DFT results

r2SCAN gives BaPdGa3 (I4mm, #107) an optical absorption per unit volume of a small spherical particle in water between 400 and 700 nm of 24 μm²/μm³ and an optical absorption per unit volume of a small spherical particle in water between 700 and 1350 nm of 3.3 μm²/μm³.
r2SCAN predicts that Gd3NbO7 (C2221) (at 300 K) has a median free path ℓ of the phonons that carry heat of 13 nm, a median heat-carrier speed of 2.6 km s⁻¹ and a median lifetime of heat-carrying phonons of 5.5 ps.
r2SCAN gives Ca2Pd3Ag (P63/mmc, #194) a formation energy from the elements of -0.61 eV atom⁻¹.
r2SCAN+SOC gives hole carriers in CaB5O7F3 (Cmc21, #36) a thermopower S with 1e+18 carriers/cm³ at 900 K of 803 uV/K, a thermopower S with 1e+19 carriers/cm³ at 900 K of 604 uV/K, a thermopower S with 1e+20 carriers/cm³ at 900 K of 406 uV/K and a thermopower S with 1e+21 carriers/cm³ at 900 K of 209 uV/K.
PBEsol predicts that Zr7P4 (C2/m, #12) has a temperature coefficient of resistivity at 300 K of 0.37 % per K, a resistivity ρ at T = 77 K of 15 micro-ohm cm, a ρ_wire (8 nm, 300 K, best of three axes) of 96 micro-ohm cm, a current-weighted electron mean free path at 300 K of 2.9 nm, a τ_Drude (300 K) of 11 fs and an electronic thermal conductivity LσT at 300 K (Wiedemann–Franz) of 6.7 W/(m·K).
HSE06 gives Tl3TeBr (C2/m, #12) (+3% biaxial strain in the (100) plane) a lowest optical phonon frequency at Γ (imaginary shown as negative) of 15.75 cm-1.
HSE06 predicts that O3-NaScO2 has an atomic volume of 11.7 A^3/atom. Experiment gives it a volume of 11.77 Å³/atom (diffraction).
PET-OMAD-S (machine-learned potential) predicts that YHfZn4 (P4/mmm, #123) has an atomic volume of 17.3 A^3/atom.
r2SCAN with HSE06 band edges predicts that the V_Sn defect in half-Heusler ScAuSn has a (0/−) CTL above the VBM of 0.10 eV and a (0/−) CTL below the CBM of 0.21 eV.
HSE06+SOC predicts that holes in Sn4GeTe5 (I4) has a thermopower S with 1e+18 carriers/cm³ at 600 K of 296 uV/K, a thermopower S with 1e+19 carriers/cm³ at 600 K of 319 uV/K, a thermopower S with 1e+20 carriers/cm³ at 600 K of 170 uV/K and a thermopower S with 1e+21 carriers/cm³ at 600 K of 60 uV/K.
r2SCAN predicts that Ca2Ga5Ge (Cmcm, #63) has a L* of 81, an a* coordinate in CIELAB color space of 0.00, a yellowness (b*) of -2 and a CIE 1976 a,b chroma of 2.
r2SCAN predicts that TiTaN (P3m1, #156) has an unscreened plasma energy of the conduction electrons of 3.37 eV, a lowest principal unscreened plasma frequency of 3.13 eV, a lowest bulk plasmon energy of 11.31 eV, an absorptance averaged over the solar spectrum in the opaque limit of 45 %, a T_lum (film thickness 10 nm) of 22 % and a spectral extent of optical hyperbolicity of 0.00 eV.
PBEsol predicts that Cu2CdSnSTe3 (Cm, #8) has a density of states within about 0.4 eV of the Fermi energy of 0.134 states/eV per atom and a maximum zone-centre vibrational frequency of the computational cell of 287.2 cm-1.
HSE06 predicts that the Ni_Mg defect in columbite-type MgV2O6 (Pbcn, #60) (remark: further charges may be stable) has a (2+/+) CTL above the VBM of 0.17 eV, a (2+/+) CTL below the CBM of 3.39 eV, a (+/0) CTL above the VBM of 0.39 eV, a (+/0) CTL below the CBM of 3.17 eV, a (0/−) CTL above the VBM of 3.23 eV and a (0/−) CTL below the CBM of 0.33 eV.
r2SCAN gives YZr2 (Cmcm, #63) a bulk modulus of 69 GPa.
r2SCAN+rVV10 predicts that I4/mmm MoSi2(001) on I4/mmm TiAl3(001) has a work of interfacial separation of 3.63 J/m^2, a minimum atom–atom distance between film and substrate of 2.37 Å and a contact potential difference of 0.28 eV.
r2SCAN+rVV10 predicts that Cu3(SeO3)2Cl2 (C2/m, #12) has an elastic stiffness constant C11 of 70.6 GPa, an elastic stiffness constant C12 of 21.5 GPa, an elastic stiffness constant C13 of 21.7 GPa, an elastic stiffness constant C22 of 210 GPa, an elastic stiffness constant C23 of 12.1 GPa and an elastic stiffness constant C33 of 33.8 GPa.
MACE-MPA-0 (machine-learned potential) predicts that Cs4Mg2Cd2BiSb3 (Fmm2, #42) (at 1.5 GPa) has an atomic volume of 35.9 A^3/atom.
r2SCAN gives PbMg2CdTeSSe2 (P1, #1) a density of 4.812 g/cc, an average nearest-neighbor distance of 2.607 Å, a lattice parameter along the a axis of 6.129 Å, a b-axis length of 6.179 Å, a cell parameter along the c axis of 6.306 Å and a mean separation ⟨d⟩ between cadmium and its 4 closest neighbors of 2.692 Å.
r2SCAN+rVV10 gives C12H12Na2O14Rb2 (P-1) a [111] hole mass of 1.0 m0 and a hole effective mass at 20° from the a* axis of 31 m0.
r2SCAN+rVV10 shifted to the HSE06 gap gives (H3O)I·2H2O (Cc, #9) a direct absorption onset at α = 1 μm⁻¹ of 4.88 eV, a calculated blueshift of the absorption onset from the bandgap of 0.10 eV, a direct absorption onset at α = 10 μm⁻¹ of 5.87 eV, a direct optical absorption coefficient α at λ = 589 nm of 0.00 per μm and a η_max of an ideal 0.5 μm thick solar cell (direct transitions only) of 0.0 %.
r2SCAN predicts that BaCuScTe3 (Cmcm) has a temperature coefficient of the valence band edge at 300 K (fixed lattice) of -0.02 meV/K, a ZPR_v at fixed lattice constants of 13 meV and a phonon-induced shift of the valence band top at T = 300 K in a fixed cell of 6 meV.
HSE06 gives ThZr3O8 (P-42m, #111) a calculated min. direct gap of 5.18 eV.
r2SCAN+SOC gives Mn2FeAuN (P4/mmm, #123) a nitrogen orbital moment m_orb for S ∥ c of -0.002 μ_B.